composition & method & volume of the conventional unit cell [Å³] \\
\hline
Tb3Fe5O12 (garnet, Ia-3d, Z = 8, 298 K) & experiment & 1923 \\
Co(PdSe)2 (Ibam, 20 atoms per cell, single crystal, 295 K, single-crystal X-ray diffraction) & experiment & 314.6 \\
ZrCo2Sn (Fm-3m, Z = 4, diffraction) & experiment & 242.2 \\
AlSb (F-43m, 8 atoms per cell, single crystal, 300 K) & experiment & 230.3 \\
MnCoGe (Pnma, Z = 4, 295 K, X-ray powder diffraction) & experiment & 161 \\
Co2Ta9S6 (P-62m, Z = 2, doubled c axis cell, Z = 2) & experiment & 597.4 \\
LiFeO2 (tetragonal α-LiFeO2 structure, I41/amd, Z = 4) & experiment & 144.2 \\
LaSn3 (Pm-3m, 4 atoms per cell, powder, 293 K, X-ray diffraction) & experiment & 108.4 \\
C7H7NO3S (P-1, Z = 2, 120 K, diffraction) & experiment & 383.8 \\
Pr2Zn5Sn (Cmcm, 32 atoms per cell, 200 K, diffraction) & experiment & 672.7 \\
B10H14S (P212121, Z = 4, 150 K, diffraction) & experiment & 978.4 \\
V4CoH4C4N2O10 (Cmcm, Z = 4, 293 K, diffraction) & experiment & 1151 \\
C5H3O2 (Fdd2, 160 atoms per cell, 293 K, diffraction) & experiment & 1717 \\
Ga5Pd (I4/mcm, Z = 4, diffraction) & experiment & 415.9 \\
Pt3Ga7 (Ir3Sn7 type (D8f), Im-3m, Z = 4) & experiment & 681.2 \\
Hf2Ni2Sn (P42/mnm, 20 atoms per cell, single crystal, X-ray diffraction) & experiment & 334.2 \\
Ba3SnO (Pm-3m, Z = 1, single crystal, 295 K, single-crystal XRD) & experiment & 161.3 \\
CdS (wurtzite, P63mc, 4 atoms per cell, 298 K) & experiment & 99.75 \\
RhP3 (D02, Im-3, 32 atoms per cell, powder, X-ray diffraction) & experiment & 511.2 \\
AlZr3 (L1_2, Pm-3m, 4 atoms per cell) & experiment & 83.45 \\
ZnAl2O4 (spinel, Fd-3m, 56 atoms per cell) & experiment & 528.9 \\
Mn2CuO4 (cubic spinel, Fd-3m, Z = 8, 298 K) & experiment & 573.9 \\
Ge3Bi4O12 (I-43d, Z = 4, diffraction) & experiment & 1166 \\
BP (zincblende, F-43m, 8 atoms per cell, 298 K) & experiment & 93.58 \\
Th2Ru6C5 (P4/mbm, 26 atoms per cell, diffraction) & experiment & 347.6 \\
CeHC3O6 (Pna21, 44 atoms per cell, 120 K, diffraction) & experiment & 534.4 \\
Nb2CS2 (P-3m1, 5 atoms per cell, diffraction) & experiment & 79.1 \\
Bi2S2O (P4/nmm, 10 atoms per cell, powder XRD) & experiment & 216.6 \\
U2N2S (Ce2O2S type, P-3m1, 5 atoms per cell, neutron diffraction) & experiment & 83.45 \\
FeH4C2O6 (C2/c, Z = 4, diffraction) & experiment & 518 \\
Tb (α, close-packed hexagonal, P63/mmc, 2 atoms per cell, 297 K) & experiment & 64.13 \\
CoH4C6N2Cl2 (Pnma, Z = 4, 298 K, diffraction) & experiment & 818.9 \\